When copper monosulfide [No. 221] is calculated with PBE, the formation energy is 0.4 eV/atom. As measured, CuS (hexagonal, P63/mmc) has a formation enthalpy of -53 kJ/mol, or -0.275 eV/atom.
When Os1 Ta1 V1 [No. 156] is calculated with r²SCAN, the computed band gap is 0.0 eV.
When Ce1 N3 Th1 [No. 12] is calculated with PBEsol, the net magnetic moment is 0.0 μB/atom.
When Cu2PtCl6 [C2/m] is calculated with r2SCAN+rVV10, the density is 4.31 g/cm³, the energy above competing phases is 44 meV/atom and the cohesive energy is 3.16 eV/atom.
When As1 Br1 Si1 [No. 11] is calculated with HSE06, the computed least direct gap is 1.45 eV.
We ran r2SCAN+rVV10 on Ba2 Bi1 I1 O3 [No. 148] and found that its volume is 27 Å³/atom.
When Hg1 O4 Sc2 [No. 12] is calculated with DD-r2SCANH with spin-orbit coupling, the excess of the least direct gap over the band gap by DD-r2SCANH is 0.06 eV.
We ran PBEsol on Al1 As1 In2 P2 [No. 156] (in the Ga2AlP2As lattice) and found that its computed band gap is 1.1 eV.
When C54 titanium disilicide [No. 70] (under an applied pressure of 4 GPa) is calculated with PBE, the volume is 14 Å³/atom. Experiment gives TiSi2 (Fddd) at ambient pressure a volume of 14.14 Å³/atom (diffraction).
We ran PBE on CaAl2Ge2 [P-3m1] and found that its density of states within about 0.2 eV of the Fermi level is 0.115 states/eV per atom.
We ran HSE06 on KYS2 [R-3m] and found that its computed band gap is 3.3 eV. Experiment gives KYS2 (R-3m) a band gap of 4.01 eV (doped, band edge in photoluminescence excitation).
When the (0001) surface of PdGe2Te4 [R-3m] is calculated with r²SCAN, the surface energy is 0.1 J/m2.
We ran HSE06 on lithium ditellurite [No. 56] and found that its computed band gap is 4.2 eV.
When indium(III) phosphide (under an applied pressure of 6 GPa) is calculated with PBEsol, the bulk modulus is 94 GPa. Measurements on InP (F-43m) at ambient pressure find a bulk modulus of 71 GPa (from measured elastic constants).
When Be3 Cr2 Si1 [No. 63] (NM calculation) is calculated with r²SCAN, the shear modulus is 169 GPa and the Young's modulus is 397 GPa.
We ran WC on Fe2Ni2Co [P4/n] (2 + 2 superlattice) and found that its net magnetic moment is 1.6 μB/atom.